Within DFT-r2SCAN, Sc3Ir7P4 [C2/m] is found to have an ε′(633 nm) of 11 and an imaginary part of the relative permittivity at 633 nm of 21.

Within DFT-r2SCAN, Y2Ni4CuSb3 [P-4m2, #115] is found to have a shortest Ni–Sb distance of 2.43 Å, a shortest Ni–Cu distance of 2.45 Å and a shortest Y–Sb distance of 3.20 Å.

BaSc2Sn2O [P4/mmm, #123] was studied in DFT-r2SCAN, where its DOS at the Fermi level equals 0.31 per eV per atom.

Mn2WO7 [P21, #4] was studied in r2SCAN+U+rVV10 (remark: the magnetic order is undecided), where its maximum magnetic moment on an individual atom equals 2.53 Bohr magnetons, its net magnetization equals 0.09 T and its energy by which FM order is favored over the best competing order equals -17 meV per magnetic atom.

Within MACE-MPA-0 (machine-learned potential), cadmium metasilicate [Pm-3m, #221] is found to have a volume per atom of 9.4 Å³ per atom. Measurements on CdSiO3 (P21/c) find a volume of 12.62 Å³/atom (293 K, diffraction).

W2Mo2SeTe7 [Cm, #8] was studied in rev-vdW-DF2 (remark: doubtful), where its electron effective mass m* equals 0.52 m0.

Al2AsSb [P3m1, #156] was studied in DFT (LDA), where its frequency of the lowest Γ-point optical mode (negative values denote imaginary frequencies) equals 56.85 cm-1.

Within DFT-r2SCAN, Mg2Pd3 [C2/m, #12] is found to have a shear modulus of elasticity of 44.4 GPa, a Young's modulus E of 118 GPa, a Poisson's ratio σ of 0.33, a mass density of 7.92 g/cm³, a K of 119 GPa and a universal anisotropy index A^U of 2.0.

Within r2SCAN shifted to the HSE06 gap, ZnSc2Se4 spinel is found to have a direct absorption coefficient at 589 nm of 0.92 per μm and a limiting efficiency of a 0.5-micrometre-thick solar cell based on the direct absorption spectrum of 16.9 %.

Hf3TiIn2C2 [P3m1, #156] was studied in DFT-r2SCAN, where its reflectivity (450 nm) equals 47 %, its reflectivity (550 nm) equals 51 %, its reflectivity (633 nm) equals 50 % and its reflectivity (650 nm) equals 50 %.

Within r2SCAN+U, GeVF5 [C2/c, #15] is found to have an E_form of -2.73 eV/atom.

Within r2SCAN+rVV10, Cs2Sb4S7 [P21/c, #14] is found to have a calculated direct gap E_g^dir of 1.81 eV and a calculated E_g^SOC of 1.77 eV.

Pb3Se4 [C2/m, #12] (cell parameters taken from Sn3Se4) was studied in PET-OMAD-S (machine-learned potential), where its frequency of the lowest Γ-point optical mode (negative values denote imaginary frequencies) equals 42.09 cm-1.

The (001) face of Rb2CdCl2Br2 [I4/mmm, #139] (8.4-Å-thick slab) was studied in DFT-HSE06, where its surface IP equals 6.62 eV.

Within r2SCAN+rVV10, Si74C26 glass (2.414 g/cm3) (remark: a learned potential made the glass) is found to have a harmonic phonon specific heat at 500 K of 0.911 J/g·K and a harmonic phonon specific heat at 600 K of 0.947 J/g·K.

Within r2SCAN+SOC, holes in TaVO5 [Pnma, #62] is found to have a Seebeck coefficient (1e+18 cm⁻³ doping, 300 K) of 694 uV/K, a Seebeck coefficient (1e+19 cm⁻³ doping, 300 K) of 496 uV/K, a Seebeck coefficient (1e+20 cm⁻³ doping, 300 K) of 298 uV/K and a Seebeck coefficient (1e+21 cm⁻³ doping, 300 K) of 108 uV/K.

Within DFT-PBEsol, In2Al5P6As [R3m] (+1.5% biaxial strain in the (11-20) plane) is found to have a volume per atom of 22.6 Å³ per atom.

Within DFT-r2SCAN, tetragonal lithium metaborate is found to have a net magnetization of 0.00 μ_B/atom.

Within PET-MAD-S 1.6 (machine-learned potential), CsPbBr3 [P4/mbm] is found to have a volume per atom of 40.7 Å³ per atom. As measured, CsPbBr3 (Pnma) has a volume of 39.83 Å³/atom (diffraction).

amorphous Y0.6B0.4O1.29N0.14 on 4H-SiC was studied in dielectric-dependent PBE0 (remark: a learned potential made the glass), where its calculated insulator band gap equals 6.000 eV.

The (10-10) surface of Mg3VRh4 [R-3m] (5.0 Å film) was studied in DFT-r2SCAN, where its mean density of states in a window of roughly ±0.2 eV centred on E_F equals 0.660 states/eV per atom.

Within DFT-r2SCAN, YMnGe [P4/nmm, #129] is found to have a reflectivity (450 nm) of 45 %, a reflectivity (550 nm) of 47 %, a reflectivity (633 nm) of 53 % and a reflectivity (650 nm) of 52 %.

TiCoBeGa [F-43m, #216] was studied in r2SCAN+SOC, where its valence-band spin-splitting energy equals 0.00 meV, its valence-band linear Rashba/Dresselhaus spin-splitting coefficient equals 0.06 eV Å and its conduction-band spin splitting Δ_c equals 0.00 meV.

Ba3Pd2Ag2Zn4 [P-3m1, #164] was studied in DFT-r2SCAN, where its shortest Ag–Zn distance equals 2.61 Å, its shortest Pd–Zn distance equals 2.61 Å, its shortest Ba–Pd distance equals 3.45 Å and its shortest Ba–Zn distance equals 3.46 Å.

Within HSE06+SOC, n-type conduction in LaCuMg2S4 [Cmcm, #63] is found to have a Seebeck coefficient (1e+18 cm⁻³ doping, 300 K) of -386 uV/K, a Seebeck coefficient (1e+19 cm⁻³ doping, 300 K) of -197 uV/K and a Seebeck coefficient (1e+20 cm⁻³ doping, 300 K) of -65 uV/K.

Within r2SCAN+rVV10, HfGa [P4/mmm] is found to have a volume per atom of 17.9 Å³ per atom. When HfGa (Pbcm) is measured, the volume is 18.35 Å³/atom (diffraction).

Within DFT-r2SCAN, Ca5Ga5Sn [P-6m2] is found to have an ε_2 at 0.5 eV excluding the intraband (Drude) term of 21, an ε_2 at 0.75 eV excluding the intraband (Drude) term of 31, an ε_2 at 1 eV excluding the intraband (Drude) term of 23, an ε_2 at 1.25 eV excluding the intraband (Drude) term of 33, an ε_2 at 1.5 eV excluding the intraband (Drude) term of 32 and an ε_2 at 2 eV excluding the intraband (Drude) term of 23.

Within DFT-HSE06, SrNiF4 [Cmc21, #36] is found to have a calculated direct gap E_g^dir of 6.42 eV.

Within r2SCAN+rVV10, La4PtPS2 [P2/m] is found to have an ε_2 at 3 eV excluding the intraband (Drude) term of 4.6 and an ε_2 at 5 eV excluding the intraband (Drude) term of 6.9.

Sc3GaO [P63/mmc, #194] was studied in DFT-r2SCAN, where its magnitude of C_Q(Ga) equals 3.49 MHz, its highest pure quadrupole resonance frequency of gallium equals 1.74 MHz, its oxygen electric field gradient (V_zz) equals -3.12 ×10²¹ V/m², its η of the EFG at O equals 0.00, its magnitude of C_Q(O) equals 1.93 MHz and its highest pure quadrupole resonance frequency of oxygen equals 0.579 MHz.

N-type conduction in rubidium dodecahydro-closo-dodecaborate [Fm-3, #202] was studied in HSE06+SOC, where its (PF/τ)_max (300 K) equals 3.1 ×10¹⁰ W/(m K² s), its (PF/τ)_max (600 K) equals 8.5 ×10¹⁰ W/(m K² s) and its (PF/τ)_max (900 K) equals 15 ×10¹⁰ W/(m K² s).

A complex of substitutional Sr on the Hf site and substitutional Ta on the Hf site in HZO [Pc, #7] (ordered alloy phase) was studied in DFT-r2SCAN (remark: the host may rearrange around Sr_Hf–Ta_Hf(+2); the host may rearrange around Sr_Hf(+1)), where its binding energy of the complex for (Sr_Hf–Ta_Hf)^•• formed from Sr_Hf^• + Ta_Hf^• (energy cost of separating the pair) equals 0.13 eV.